Simulation summary

[HSE06] Tl2CrHf2S6 [C2/m]: calculated min. direct gap = 1.22 eV, calculated energy gap including spin-orbit interaction = 1.16 eV
[r2SCAN+rVV10] monoclinic Sr4PBr5 [C2/m], temperature: 300 K: median group speed of heat-carrying modes in the direction of poorest heat conduction = 0.92 km s⁻¹, median phonon scattering time for heat-carrying modes in the direction of poorest heat conduction = 6.9 ps
[r²SCAN] BaSrTa2O7 [Immm]: K_0 = 132 GPa
[r²SCAN] rhombohedral bismuth zinc scandium oxide (BiZn2ScO6) [R3], temperature: 300 K: cubic anharmonicity of the forces at classical thermal amplitudes as a percentage of the harmonic term = 17, Γ_4ph as a percentage of Γ_total for heat-carrying phonons = 16, coherence contribution to lattice thermal conductivity in percent = 11
[r2SCAN+rVV10] film of AuSn(10-10) on Ta2B(001): separation work = 2.89 J m-2, closest atomic contact across the interface = 2.76 Å, contact potential difference = -0.614 eV
[r²SCAN] hexagonal Nb3B2As [P63/mmc]: lightness in the CIE L*a*b* color space = 76, redness (a*) = 0.00, b* (CIELAB color) = 2, C*_ab = 2
[r²SCAN] orthorhombic YRh2Al5 intermetallic [Immm]: small-sphere absorption in water over the 400–700 nm range = 18 μm²/μm³, small-sphere absorption in water over the 700–1350 nm range = 5.5 μm²/μm³
[OFR2] Cu3Au-type CrPt3: spin magnetic moment of Cr = 2.80 μB, spin magnetic moment of Pt = 0.04 μB; vs observed: ordered moment 2.88 μB (for Cr, polarized neutron diffraction), ordered moment 0.27 μB (Cu3Au (L1_2) type, for Pt, 298 K, antiparallel to Cr moment, neutron diffraction)